Computed values

According to r²SCAN+U, AuCrO$_2$ (R$\bar{3}$m) has a m$_e$* in the ab plane of 0.86 m_0 and an effective mass of electrons along the crystallographic c axis of 0.83 m_0. According to r²SCAN with spin–orbit coupling, F$_3$Rh (R$\bar{3}$c) (remark: The undoped crystal's own electrons and holes change the coefficient by 10 μV/K or more up to 10¹⁸ per cm³ at 900 K, and the second set's often at heavier doping and lower temperature too. Those values hang on the gap, and on giving electrons and holes the same relaxation time. r2SCAN usually makes a gap too narrow. HSE06 gives these bands a gap of 3.12 eV) has a ratio of a-axis electrical conductivity to relaxation time at 900 K without doping of 0.0048 ×10¹⁸ per Ω m s and an intrinsic σ/τ along c at 900 K of 0.0048 ×10¹⁸ per Ω m s. At the HSE06 with spin–orbit coupling level, electrons in Ag$_2$F$_5$In (Cmcm) shows a maximum PF/τ at 300 K of 3.1 ×10¹⁰ W/(m K² s), a maximum PF/τ at 600 K of 8.7 ×10¹⁰ W/(m K² s) and a maximum PF/τ at 900 K of 16 ×10¹⁰ W/(m K² s). At the r²SCAN level, MnO$_6$Pt$_2$ (P$\bar{3}$1m) shows a modulus of rigidity of 119 GPa, a Young's modulus (Y) of 304 GPa, a Poisson's ratio σ of 0.27, a volumetric mass density of 9.90 g cm⁻³, a hydrostatic bulk modulus of 213 GPa and a universal anisotropy index A^U of 1.4. At the r²SCAN level, Ho6Cu16Al7 (Fm-3m) shows a real part ε$_1$ of the complex permittivity for 633 nm light of -8.9 and a dielectric loss factor ε″ at 633 nm wavelength of 15. According to r²SCAN with HSE06 band edges, V$_{\mathrm{Ga}}$ in ordered Ga$_{0.5}$Al$_{0.5}$P (R3m) (remark: further charges may be stable) has a transition level ε(−1/−2) measured from the VBM of 1.25 eV, a transition level ε(−1/−2) measured down from the CBM of 1.01 eV, a transition level ε(−2/−3) measured from the VBM of 1.58 eV and a transition level ε(−2/−3) measured down from the CBM of 0.68 eV. According to r²SCAN+rVV10, trigonal Ta$_2$C(10$\bar{1}$0) on wurtz-stannite AgCd$_2$GaS$_4$(100) has a smallest cross-interface atomic separation of 2.13 Å and an interfacial dipole of -0.90 eV. According to r²SCAN+U+rVV10 shifted to the HSE06 gap, Cl$_8$CrCu$_2$K (P$\bar{1}$) has a refractive index for 589 nm light polarised at an angle of 15° to the a-axis of 1.79, an index of refraction at 31° to the b-axis for a wavelength of 589 nm of 1.95 and a RI at 589 nm (27° from the c axis) of 2.02. According to PET-OMat-S (machine-learned potential), Co$_2$MgTa (P4/mmm) (biaxially strained by +1.6% in the (001) plane) (remark: without LO-TO splitting) has a top zone-centre optical mode of 304 cm^-1. At the HSE06 level, CrFeSi (Cmmm) shows a computed band-gap energy of 0.00 eV. In the lab, Ge2Hf (Cmcm) shows a volume of 18.03 Å³/atom (diffraction). According to r²SCAN, Ge$_2$Hf (P6/mmm) has a cell volume per atom of 18.5 Å3/atom. At the r²SCAN+rVV10 level, K3Ac2BiSe6 (C2/m) shows a 5f orbital population per Ac atom (occupied states) of 0.5, an occupied Ac 5f band center relative to the valence band maximum of -1.91 eV, a 4p orbital population per Se atom (occupied states) of 4.8 and an occupied Se 4p band center relative to the valence band maximum of -0.97 eV.